With HSE, we obtain for PaNiSrS$_3$ (Cmcm) a size of the largest magnetic moment inside any protactinium atomic sphere of 0.69 μ_B.

Calculations on UCs$_2$TeI$_5$ (I4mm) with HSE yield a size of the largest magnetic moment inside any uranium atomic sphere of 1.66 μ_B and a size of the largest magnetic moment inside any tellurium atomic sphere of 0.23 μ_B.

Calculations on cobalt metagermanate (CoGeO$_3$) (R$\bar{3}$) with HSE yield a size of the largest magnetic moment inside any cobalt atomic sphere of 2.60 μ_B. When CoGeO3 (C2/c) is measured, the ordered moment is 4.39 μB (single crystal, for Co, 3 K, single-crystal neutron diffraction).

Calculations on MnCrF5 (C2/c) with HSE yield a size of the largest magnetic moment inside any manganese atomic sphere of 4.19 μ_B and a size of the largest magnetic moment inside any chromium atomic sphere of 2.44 μ_B.

Calculations on Rb$_2$N$_2$Cl (C2/m) with HSE yield a size of the largest magnetic moment inside any nitrogen atomic sphere of 0.15 μ_B.

Calculations on NiFr$_2$F$_4$ (I4/mmm) with HSE yield a size of the largest magnetic moment inside any nickel atomic sphere of 1.74 μ_B.

With HSE, we obtain for VK$_2$I$_4$Br$_2$ (C2/m) a size of the largest magnetic moment inside any vanadium atomic sphere of 1.09 μ_B.

Calculations on MnCa$_2$KCl$_8$ (P2/m) with HSE yield a size of the largest magnetic moment inside any manganese atomic sphere of 3.75 μ_B.

With HSE, we obtain for K2MnBr6 (P21/c) a size of the largest magnetic moment inside any manganese atomic sphere of 3.56 μ_B.

With HSE, we obtain for Nb$_2$CoRa$_3$O$_9$ (P$\bar{3}$m1) a size of the largest magnetic moment inside any cobalt atomic sphere of 2.68 μ_B.

Calculations on FeK$_2$P$_2$O$_6$ (C2/m) with HSE yield a size of the largest magnetic moment inside any iron atomic sphere of 3.52 μ_B.

Calculations on LiSrCoF6 (P21/c) with HSE yield a size of the largest magnetic moment inside any cobalt atomic sphere of 3.18 μ_B and a size of the largest magnetic moment inside any fluorine atomic sphere of 0.14 μ_B.

With HSE, we obtain for Rb3CuF7 (P4/mbm) a size of the largest magnetic moment inside any copper atomic sphere of 0.55 μ_B and a size of the largest magnetic moment inside any fluorine atomic sphere of 0.13 μ_B.

Calculations on Rb$_8$O$_5$ (C2/m) with HSE yield a size of the largest magnetic moment inside any oxygen atomic sphere of 0.82 μ_B.

Calculations on VPtS$_2$ (R$\bar{3}$m) with HSE yield a size of the largest magnetic moment inside any vanadium atomic sphere of 1.32 μ_B.

Calculations on MnNa$_6$F$_8$ (Fm$\bar{3}$m) with HSE yield a size of the largest magnetic moment inside any manganese atomic sphere of 4.25 μ_B.

With HSE, we obtain for manganese tetraboride (MnB$_4$) (Pnnm) a size of the largest magnetic moment inside any manganese atomic sphere of 0.90 μ_B.

With HSE, we obtain for InCu$_2$F$_6$ (C2/m) a size of the largest magnetic moment inside any copper atomic sphere of 0.44 μ_B.

Calculations on ordered Rb$_{0.75}$K$_{0.25}$O$_2$ (I$\bar{4}$2m) with HSE yield a size of the largest magnetic moment inside any oxygen atomic sphere of 0.32 μ_B.

With HSE, we obtain for CoBa$_2$F$_6$ (Cmce) a size of the largest magnetic moment inside any cobalt atomic sphere of 2.65 μ_B.

With HSE, we obtain for CrLi$_2$P$_2$O$_7$ (P2$_1$) a size of the largest magnetic moment inside any chromium atomic sphere of 3.11 μ_B.

With HSE, we obtain for MgMn3(P2O7)2 (P21/c) a size of the largest magnetic moment inside any manganese atomic sphere of 4.23 μ_B.

Calculations on Li8RhO6 (R-3) with HSE yield a size of the largest magnetic moment inside any rhodium atomic sphere of 0.61 μ_B.

Calculations on Ca2MnO3 (I4/mmm) with HSE yield a size of the largest magnetic moment inside any manganese atomic sphere of 4.29 μ_B.

Calculations on Pd$_4$AgO$_8$ (R$\bar{3}$m) with HSE yield a size of the largest magnetic moment inside any palladium atomic sphere of 0.64 μ_B and a size of the largest magnetic moment inside any oxygen atomic sphere of 0.11 μ_B.

With HSE, we obtain for Cu$_8$Sr$_{16}$O$_{23}$ (P$\bar{1}$) a size of the largest magnetic moment inside any copper atomic sphere of 0.64 μ_B.

With HSE, we obtain for VMn$_2$I$_6$ (C2/m) a size of the largest magnetic moment inside any manganese atomic sphere of 4.63 μ_B and a size of the largest magnetic moment inside any vanadium atomic sphere of 2.71 μ_B.

Calculations on V$_3$Sr$_2$O$_9$ (P2$_1$/c) with HSE yield a size of the largest magnetic moment inside any vanadium atomic sphere of 0.72 μ_B.

With HSE, we obtain for VInRb$_2$Br$_6$ (I4/m) a size of the largest magnetic moment inside any vanadium atomic sphere of 2.54 μ_B and a size of the largest magnetic moment inside any indium atomic sphere of 0.30 μ_B.

With HSE, we obtain for CrP4O11 (P21/c) a size of the largest magnetic moment inside any chromium atomic sphere of 3.17 μ_B.

With HSE, we obtain for Ce$_2$C$_2$Cl (C2/c) a size of the largest magnetic moment inside any cerium atomic sphere of 0.91 μ_B.

With HSE, we obtain for Rh$_2$BiBa$_3$O$_9$ (P$\bar{3}$m1) a size of the largest magnetic moment inside any rhodium atomic sphere of 0.91 μ_B and a size of the largest magnetic moment inside any oxygen atomic sphere of 0.24 μ_B.